{"formula": "NbCo4Ag5", "sg": "P4/mmm, #123", "xc": "PBEsol+DMFT", "maximum PM-phase persistent d-shell moment [μB]": 1.746, "largest instantaneous d-shell magnetic moment [μB]": 1.904}
{"formula": "kesterite AgCuZnSnSe4", "case": "small hole polaron", "xc": "r2SCAN+rVV10", "remark": "no self-trapped carrier was found", "self-trapping energy [eV]": 0.00}
{"formula": "NbB2", "sg": "I41/amd, #141", "xc": "r2SCAN meta-GGA", "imaginary dielectric function ε2 (interband only) at 3 eV": 5.7, "imaginary dielectric function ε2 (interband only) at 5 eV": 9.3}
{"formula": "Ti4Rh2In5", "sg": "P2/m, #10", "xc": "r2SCAN meta-GGA", "C46 [GPa]": 1.5}
{"formula": "CeFe2Si2", "sg": "I4/mmm, #139", "xc": "r2SCAN meta-GGA", "C11 [GPa]": 181, "C12 [GPa]": 92.9, "C13 [GPa]": 72.2, "C33 [GPa]": 210, "C44 [GPa]": 72.4, "C66 [GPa]": 96.3}
{"formula": "AgAsO2", "sg": "P21/m, #11", "xc": "DFT (PBEsol)", "density [g/cm3]": 6.495, "mean nearest-neighbor separation [Å]": 1.909, "lattice constant a [Å]": 5.388, "b [Å]": 3.053, "lattice parameter c [Å]": 6.758, "conventional-cell β [°]": 98.88}
{"formula": "GaN channel with an In2Ti2O7 dielectric", "xc": "r2SCAN with hybrid band edges", "remark": "a learned potential made the glass", "hole tunneling barrier [eV]": 1.027}
{"formula": "MgIrP", "sg": "P-6m2, #187", "xc": "SevenNet-l3i5 (machine-learned potential)", "atomic volume [Å³/atom]": 17.2}
{"formula": "KZn4(BO3)3", "sg": "P2/c, #13", "experiment": "volume = 12.70 Å³/atom (diffraction)", "xc": "r2SCAN meta-GGA", "atomic volume [Å³/atom]": 12.7}
{"formula": "EuCrF6", "sg": "Fm-3m", "xc": "r2SCAN+U", "atomic volume [Å³/atom]": 17.7}
{"formula": "Sc4Mg3Hf", "sg": "P4/mmm", "xc": "r2SCAN meta-GGA", "minimum Sc–Hf interatomic distance [Å]": 3.15, "minimum Sc–Mg interatomic distance [Å]": 3.18}
{"formula": "Cr2Rh3Zn", "sg": "P4/mmm", "xc": "DFT (PBEsol)", "remark": "without LO-TO splitting", "highest phonon wavenumber at q = 0 (without LO–TO splitting) [cm^-1]": 263}
{"formula": "YTiTaO6", "sg": "P21/c", "xc": "r2SCAN meta-GGA", "hole mass 13° off the ab-plane normal [m0]": 1.4, "mh* along b [m0]": 3.1, "valence-band hole effective mass at an angle of 13° to a [m0]": 6.9}
{"formula": "pyrite-type CdSe2", "xc": "r2SCAN+rVV10", "E_hull [meV per atom]": 18, "E_coh [eV per atom]": 2.71, "density [g/cm3]": 6.14}
{"formula": "RhAl0.5Mn0.5", "sg": "Pm-3m", "case": "random alloy", "xc": "r2SCAN meta-GGA", "mean nearest-neighbour Rh–Al distance [Å]": 2.59, "mean nearest-neighbour Rh–Mn distance [Å]": 2.62}
{"formula": "Cs2RbUF8", "sg": "I-4m2, #119", "xc": "r2SCAN+U", "saturation magnetization [T]": 0.046}